First-principles data

1. cubic CH$_4$ [I$\bar{4}$3m]: vdW-DF-C09 (remark: without LO-TO splitting) top zone-centre optical mode 3032 cm⁻¹
2. orthorhombic magnesium iron tin oxide MgFeSnO$_4$ [Imma]: r²SCAN+U (remark: has imaginary modes; without LO-TO splitting) top zone-centre optical mode 632 cm⁻¹
3. monoclinic manganese scandium sulfide MnSc$_2$S$_4$ [C2/m]: r2SCAN (remark: without LO-TO splitting) top zone-centre optical mode 352 cm⁻¹
4. SrSbAsO6 [P312]: PBEsol (remark: without LO-TO splitting) top zone-centre optical mode 685 cm⁻¹
5. zircon O$_4$ScV: r2SCAN (remark: without LO-TO splitting) top zone-centre optical mode 939 cm⁻¹; vs measured: highest zone-centre phonon = 914.2 cm⁻¹ (powder, Raman)
6. tetragonal intermetallic Ta$_5$Cr$_4$Mo [P4/mmm]: PBEsol (remark: without LO-TO splitting) top zone-centre optical mode 289 cm⁻¹
7. alpha-NbPd$_3$, -1.5% biaxial strain in the (110) plane: r2SCAN (remark: without LO-TO splitting) top zone-centre optical mode 227 cm⁻¹
8. tetragonal CuGeP$_2$ [I$\bar{4}$2d]: PET-MAD-S 1.6 (machine-learned potential) (remark: without LO-TO splitting) top zone-centre optical mode 342 cm⁻¹
9. tetragonal intermetallic FeCo$_2$Sn [P4/mmm]: PBEsol (remark: without LO-TO splitting) top zone-centre optical mode 281 cm⁻¹
10. MgZnO2 [Pna21]: HSE06 (remark: without LO-TO splitting) top zone-centre optical mode 581 cm⁻¹
11. hexagonal tantalum titanium molybdenum phosphide Ta$_2$Ti$_2$MoP$_5$ [P$\bar{6}$m2]: PET-OMat-S (machine-learned potential) (remark: without LO-TO splitting) top zone-centre optical mode 418 cm⁻¹
12. triclinic C$_5$Ga$_2$Mg$_2$N$_{10}$ [P$\bar{1}$]: r²SCANh (remark: without LO-TO splitting) top zone-centre optical mode 2178 cm⁻¹